Calculated properties

Calculations on the point defect V_S in normal spinel magnesium thioindate (in the growth that favours it most) with r2SCAN with HSE06 band edges (remark: further charges may be stable) yield a defect formation energy at mid-gap of 0.88 eV.
With r2SCAN, we obtain for Ca2MgInN [P4/mmm] a bulk elastic modulus of 58 GPa.
Calculations on orthorhombic VWCoIr [Pmmm] with r2SCAN yield an absolute local spin moment on Co including SOC of 1.03 Bohr magnetons.
With PET-OMat-S (machine-learned potential), we obtain for tetragonal MgZrAg [P4/nmm] a bulk elastic modulus of 65 GPa.
Calculations on Ti2AlSb3 [P-4m2] with MACE-MPA-0 (machine-learned potential) yield a single-crystal elastic constant C44 of 49.64 GPa, a VRH Poisson's ratio of 0.244, an isotropic aggregate V_P of 4.994 km/s, a transverse sound velocity v_t of the polycrystalline aggregate of 2.907 km/s and a Debye temperature derived from elastic moduli of 351.1 K.
With r2SCAN, we obtain for amorphous nickel-silicon-boron (54 at.% Ni, 34 at.% Si and 12 at.% B) (remark: a learned potential made the glass) a ρ_KG(300 K) of 195 μΩ-cm.
With r2SCAN+rVV10, we obtain for SrSnI4 [C2/m] an effective mass of electrons in the layer plane of 0.36 mₑ, a density-of-states mass of conduction electrons of 0.59 mₑ, a N_C (300 K) of 1.1e+19 cm^-3, a spacing of the two lowest CBs of 0.71 eV, a hole effective mass of 1.0 mₑ and an intralayer hole effective mass of 0.93 mₑ.
With HSE06, we obtain for orthorhombic lanthanum heptatantalate [Amm2] a calculated bandgap of 3.98 eV.
Calculations on monoclinic Ba₂Cu₂UTe₅ [C2/m] with r2SCAN+rVV10 yield an effective electron mass at 10° to the ab-plane normal of 1.2 mₑ, a b-axis electron effective mass of 6.4 mₑ and an electron effective mass at 10° from the a axis of 9.2 mₑ.
Calculations on rhombohedral C₄Cl₃CoO₄Si [R3] (+1.5% uniaxial strain along [11-20]) with HSE06+BSE yield a lowest dipole-allowed exciton energy of 3.093 eV and a BSE refractive index at 589 nm of 1.792.
With r2SCAN+rVV10, we obtain for monoclinic C₇H₁₀F₆O₃ [P2₁] a distance to the convex hull of 218 meV per atom, a cohesion energy of 4.41 eV atom⁻¹ and a D_calc of 1.82 g/cm3.
Calculations on rhombohedral Np₆PuO₁₂ [R-3] with r2SCAN yield a calculated bandgap of 0.00 eV.
With r2SCAN, we obtain for TaPd3 [P63/mmc] a phonon-limited basal-plane resistivity at 300 K of 21.33 μΩ-cm, a c-axis resistivity due to electron-phonon scattering at 300 K of 35.37 μΩ-cm, an electron-phonon mass enhancement parameter λ of 0.377 and an electron mean free path λ (300 K) of 9.835 nm.
Calculations on Ba6IrPt [R3] with r2SCAN yield an elastic shear modulus of 5 GPa and an elastic modulus (E) of 13 GPa.
Calculations on Ba2CrO5 [I4mm] with r2SCAN yield a distance to the convex hull of 96 meV per atom, a cohesion energy of 5.25 eV atom⁻¹ and a D_calc of 5.07 g/cm3.
With r2SCAN, we obtain for a (001) slab of orthorhombic Ga₂V₃O₈ [Cmce] (terminated by Ga over 2 O) an electron work function of 4.72 eV.
With r2SCAN, we obtain for trigonal scandium oxysulphide [P-3m1] (at 300 K) a heat-carrier mean free path (median) of 23 nm, a median group velocity v_g of the heat carriers of 3.9 km/s and a κ-weighted median phonon relaxation time of 5.5 ps.
With r2SCAN+U, we obtain for a (100) slab of orthorhombic BaSm₂CoO₅ [Immm] (terminated by BaSm₂CoO₅ over BaSm₂CoO₅) a surface energy σ of 1.32 J/m2.
Calculations on Rh2PdInB [P4/mmm] with r2SCAN yield a σ_abs/V for a small spherical nanoparticle in water at λ = 400–700 nm of 17 μm²/μm³ and a σ_abs/V for a small spherical nanoparticle in water at λ = 700–1350 nm of 3.7 μm²/μm³.
Calculations on alpha-quartz-type gallium(III) arsenate with HSE06+D3 yield an isotropic shear modulus of 23.9 GPa, an effective isotropic Young modulus Y of 59.4 GPa, a ν (polycrystalline) of 0.242, a single-crystal elastic constant C11 of 56.7 GPa, a single-crystal elastic constant C12 of 22.1 GPa and a single-crystal elastic constant C13 of 24.5 GPa. Experimentally, it has a C11 of 59.32 GPa (single crystal, Brillouin spectroscopy) and a C12 of 21.1 GPa (single crystal, Brillouin spectroscopy).
Calculations on cubic VMo₂Cr [F-43m] with r2SCAN yield a per-atom electron population of the occupied V(3d) states of 3.8, a band center ε_3d − E_F of occupied V states of -1.63 eV, a per-atom electron population of the occupied Mo(4d) states of 5.3, a band center ε_4d − E_F of occupied Mo states of -2.47 eV, a per-atom electron population of the occupied Cr(3d) states of 5.1 and a band center ε_3d − E_F of occupied Cr states of -1.79 eV.
With HSE06, we obtain for cubic Ir₁₆Al₁₅Co [Fm-3m] a DOS within ~0.4 eV of E_F of 0.109 states/eV per atom, a spin polarisation near the Fermi level of 7.34 % and a maximum local spin moment of 2.372 Bohr magnetons.
With vdW-DF-C09, we obtain for the (001) surface of LaNiAu2 [Cmcm] (7.5 Å film) a calculated bandgap of 0.00 eV.
Calculations on the (010) surface of YbH2O2Cl [P21/m] (7.0 Å film) with r2SCAN+D3(BJ) (remark: doubtful: it includes the strain energy of another functional's geometry) yield a surface energy σ of 0.76 J/m2.